[r2SCAN meta-GGA] Sc5In (Cm): largest spin moment within a sphere = 0.43 μB
[HISS] Sn2Si3 (R3m): calculated band gap = 0.6 eV
[r2SCAN meta-GGA] Cd5SSeTe3 (R3m), ε_[0001] = +1.6%, uniaxial: lowest optical phonon at the zone centre (negative if imaginary) = 21.45 cm⁻¹
[r2SCAN meta-GGA] Ir2ZnIn4 (R-3m): formation energy = -0.2 eV per atom
[r2SCAN meta-GGA] Ba3LaInO6 (R-3c): shear modulus = 42.8 GPa, Young's modulus = 111 GPa, Poisson ratio = 0.30, density = 6.47 g/cm³, hydrostatic bulk modulus = 89.2 GPa, universal anisotropy index = 0.51
[r2SCAN meta-GGA] V12MoSn3 (Pmmm): magnetic moment = 0.0 μB per atom
[r2SCAN meta-GGA] LaHfTiIr2 (I-4m2) (remark: metallic, and in good metals electrons carry most of the heat): bulk over shear modulus = 4.69, longitudinal sound speed = 3.91 km/s, transverse sound speed = 1.59 km/s, mean sound speed = 1.80 km/s, Debye temperature = 194 K, minimum lattice thermal conductivity = 0.51 W/(m K)
[r2SCAN meta-GGA] Au4Zn2In (Cmcm): unscreened plasma energy of free electrons = 6.55 eV, least unscreened plasma energy over polarisations = 5.21 eV, lowest plasmon = 10.65 eV, plasmonic quality −ε1/ε2 at 633 nm = 1.2, sunlight absorbed by an opaque piece = 21 %, daylight through a 10 nm film = 20 %
[r²SCAN+rVV10] RbPdAsS4 (I4/mcm): mean Bader charge (Rb) = 0.84 e, mean Bader charge (Pd) = 0.40 e, mean Bader charge (As) = 1.17 e, mean Bader charge (S) = -0.60 e
[DFT (PBEsol)] BaCuAsF (P4/nmm): lowest optical phonon at the zone centre (negative if imaginary) = 37.55 cm⁻¹
[r2SCAN meta-GGA] rocksalt TbN (remark: without LO-TO splitting): highest zone-center phonon = 130 cm⁻¹
[r2SCAN meta-GGA] Ta2Rh4Zn3 (C2/m): shear modulus = 65.2 GPa, Young's modulus = 177 GPa, Poisson ratio = 0.36, density = 12.4 g/cm³, hydrostatic bulk modulus = 205 GPa, universal anisotropy index = 2.3
[r²SCAN on a learned potential's paths] Zr6C3O2 (C2/m), O migration by the vacancy mechanism, path: the easiest: migration barrier = 2.30 eV
[revTPSS] NbOsP (F-43m): formation energy = -0.3 eV per atom
[r²SCAN+rVV10] TiSbS4 (C2/m): states at Fermi level with spin-orbit coupling = 0.34 per eV per atom
[r²SCAN+U] Na4NiPoO6 (P-1): magnetic moment = 0.2 μB per atom
[r²SCAN+rVV10] Ba11GaSb9 (Iba2): field gradient Vzz (Ga) = 1.81 ×10²¹ V/m², field gradient's asymmetry (Ga) = 0.90, quadrupole coupling size (Ga) = 7.47 MHz, highest NQR line (Ga) = 4.21 MHz
[DFT (PBEsol)] Rb2HgGeSe4 (I-42m): lowest optical phonon at the zone centre (negative if imaginary) = 36.28 cm⁻¹
[r2SCAN meta-GGA] YSc4Si4 (P212121): states at the Fermi level per eV per atom of its element (Y 4d) = 0.93, states at the Fermi level per eV per atom of its element (Sc 3d) = 1.11, states at the Fermi level per eV per atom of its element (Si 3p) = 0.18
[r²SCAN+U and PBEsol+U] La2CoMnO6 (P21/c): static dielectric constant = 25; vs measured: static permittivity 11.8 (monoclinic double perovskite, ceramic, 300 K, infrared reflectivity)
[r²SCAN+U+rVV10] Mn2PdO6 (P-31m), T = 300 K: cubic forces at classical thermal displacements percent of harmonic = 13, four phonon percent of heat carrying phonons scattering = 4, tunnelling percent of conductivity = 0.00
[r²SCAN+rVV10] amorphous Al66Si34 oxide (remark: a learned potential made the glass): Cahill-Pohl minimum thermal conductivity at 300 K = 1.3 W/(m K), Cahill-Pohl minimum thermal conductivity at high temperature = 1.7 W/(m K), longitudinal speed of sound = 7.38 km/s, transverse speed of sound = 4.14 km/s
[HSE06 with spin–orbit coupling] Mg6TiO8 (Fm-3m), electrons: highest power factor over relaxation time (300 K) = 27 ×10¹⁰ W/(m K² s), highest power factor over relaxation time (600 K) = 31 ×10¹⁰ W/(m K² s), highest power factor over relaxation time (900 K) = 29 ×10¹⁰ W/(m K² s)
[r2SCAN meta-GGA] Na2SrMg(PO4)2(110) surface (C2/c), terminated by O (out of NaPO2) over O, NaPO, NaPO (out of NaPO2) and O, from the bulk band edges: surface electron affinity = 1.1 eV